First-principles data

compound  space group  case  experimental value  method  compression modulus [GPa]
Ca<sub>3</sub>PbSe<sub>4</sub>  Pm-3m  -  -  GGA-PBEsol  53
B<sub>2</sub>C<sub>2</sub>Sc  Pbam  -  -  GGA-PBE  191
CuAu-ordered AsGa<sub>2</sub>P  P-4m2  -  -  GGA-PBEsol  78
beta-O<sub>7</sub>Si<sub>2</sub>Y<sub>2</sub>  C2/m  -  O7Si2Y2 (γ, P21/c): bulk modulus = 112 GPa (ceramic)  GGA-PBE  138
AlInN<sub>3</sub>Sc  P3m1  -  -  PET-OMAD-S (machine-learned potential)  209
Rb2VOCl4  P4mm  -  -  r2SCAN+U  14
BN  F-43m  ε<sub>biax</sub> = -1% in the (111) plane  unstrained BN (zinc blende, F-43m): bulk modulus = 395 GPa (single crystal, 295 K, x-ray diffraction in diamond anvil cell)  GGA-PBEsol  412
N<sub>2</sub>TaZr  P-6m2  -  -  GGA-PBEsol  309
CuY  Pm-3m  -  bulk modulus = 70.5 GPa (single crystal, from single-crystal elastic constants)  GGA-PBE  70
CuAu-ordered AsGa<sub>2</sub>Sb  P-4m2  -  -  GGA-PBEsol  60
Cs<sub>2</sub>F<sub>6</sub>Si  Fm-3m  -  -  GGA-PBEsol  20
In<sub>4</sub>P<sub>3</sub>Sb  P-43m  -  -  GFN1-xTB (tight binding)  62
YRh2  Fd-3m  -  -  GGA-PBEsol  173
TaNbB2  P-6m2  -  -  PET-MAD-S 1.6 (machine-learned potential)  174
P<sub>12</sub>Ru<sub>4</sub>Th  Im-3  -  -  r²SCAN  178
FeN<sub>2</sub>  Pnnm  -  bulk modulus = 344 GPa (powder X-ray diffraction in a diamond anvil cell)  GGA-PBE  271
BiCl<sub>3</sub>  P6<sub>3</sub>/m  -  -  r²SCAN  18
KO<sub>3</sub>Ta  Pm-3m  under 6 GPa  KO3Ta (cubic perovskite, Pm-3m) at ambient pressure: bulk modulus = 235 GPa (adiabatic)  PET-OMAD-S (machine-learned potential)  218
YNiPb  Pnma  -  -  r²SCAN  91
Ti<sub>2</sub>W<sub>5</sub>  Fmmm  -  -  PET-OMAD-S (machine-learned potential)  226
C<sub>2</sub>Mg  I4/mmm  -  -  GGA-PBEsol  74
WC-type MoN  P-6m2  -  MoN (hexagonal delta, P63mc): bulk modulus = 335 GPa (powder, synchrotron XRD in diamond-anvil cell)  r²SCAN  371
PPtY  P6<sub>3</sub>/mmc  -  -  r²SCAN  137
TaV2B6  R-3m  -  -  GGA-PBEsol  302